Computed values

| Formula | Space group | Method | Spin moment of Co [μB] | measured |
|---|---|---|---|---|
| CdI2-type cobalt diiodide | - | HSE06 | 2.65 | - |
| Co3Sn2S2 | R-3m, rhombohedral | rVV10 | 0.36 | ordered moment = 0.3 μB (rhombohedral shandite, for Co, earlier transport measurements as cited) |